Calculated properties

| Formula | Space group | System | Theory | Remark | Result | measured |
|---|---|---|---|---|---|---|
| CdIn2Te4 | I-42m | - | PET-OMAD-S+D3(BJ) (machine-learned potential) | - | volume per atom 32.4 Å³ per atom | CdIn2Te4 (I-4): volume 34.10 Å³/atom (diffraction) |
| P21/m HfTe3(001)/Fm-3m Rh2P(100) | - | - | r2SCAN+rVV10 | - | minimum distance across the interface d_min 2.54 Å; work function of HfTe3 minus that of Rh2P 0.349 eV | - |
| Hg3Yb | P63/mmc | - | r2SCAN | - | vibrational Helmholtz free energy at 50 K 7 meV/atom; vibrational Helmholtz free energy at 100 K -6 meV/atom; vibrational Helmholtz free energy at 200 K -48 meV/atom; vibrational Helmholtz free energy at 298 K -103 meV/atom; vibrational Helmholtz free energy at 600 K -317 meV/atom; vibrational Helmholtz free energy at 1000 K -660 meV/atom | - |
| non-crystalline W25O75 | - | nitrogen replacing oxygen (NO) | HSE06 | this method missed its lab check; a learned potential made the glass | SD of vertical charge transition level from E_VBM across defect sites (q: 0 → +1) 0.27 eV; SD of vertical charge transition level from E_VBM across defect sites (q: 0 → -1) 0.45 eV; SD of vertical charge transition level from E_VBM across defect sites (q: -1 → 0) 0.28 eV | - |